Simulation summary

formula & space group & case & method & electronic heat capacity coefficient γ [mJ/(mol K²)] & measured \\
\hline
Al1 Co3 (11-20) surface & P-6m2, #187 & 3.8 Å slab & PBEsol+DMFT & 94.44 & - \\
Al1 Ni2 Ta1 & P4/mmm, #123 & - & PBEsol+DMFT & 6.832 & Al1 Ni2 Ta1 (Heusler, Fm-3m): Sommerfeld coefficient = 10.008 mJ/(mol K²) \\
Mg1 Pd2 Sc3 (110) surface & P4/mmm, #123 & 7.1 Å slab & PBEsol+DMFT & 14.844 & - \\
CoCu2 & P2/m & - & PBEsol+DMFT & 41.10 & - \\
MgRuGa & Pmmm & +0.8% biaxial strain in the (100) plane & PBEsol+DMFT & 5.787 & - \\
Mo1 Ta5 W4 & P4/mmm, #123 & uniaxial [110] strain of +3% & PBEsol+DMFT & 15.10 & - \\
Nb4SiC2P & P-6m2 & - & PBEsol+DMFT & 6.824 & - \\
MoP & P-6m2 & - & PBEsol+DMFT & 2.010 & Sommerfeld coefficient = 2.38 mJ/(mol K²) (from the heat capacity, on a single crystal) \\
Mg3 Rh4 Zr1 & P4/mmm, #123 & - & PBEsol+DMFT & 7.656 & - \\
B1 Co3 Sm1 & Pm-3m, #221 & lattice parameters set to SmRh$_{3}$B values & PBEsol+DMFT & 33.900 & - \\
Al2 Fe1 & Fmmm, #69 & - & PBEsol+DMFT & 16.959 & - \\
Ni3 P4 Pd1 Zr3 & Pm, #6 & lattice parameters set to Zr$_{3}$PdNi$_{3}$As$_{4}$ values & PBEsol+DMFT & 5.57 & - \\
B27-TiB & - & - & PBEsol+DMFT & 2.670 & Sommerfeld coefficient = 2.96 mJ/(mol K²) \\
Au2CoSn & F-43m & - & PBEsol+DMFT & 123.40 & - \\
Hf1 Mg1 Rh4 Zn2 & P4/mmm, #123 & - & PBEsol+DMFT & 6.992 & - \\
Co6 Ge1 V1 & P4/mmm, #123 & -1.5% (001) biaxial strain, out-of-plane dimension fixed & PBEsol+DMFT & 51.352 & - \\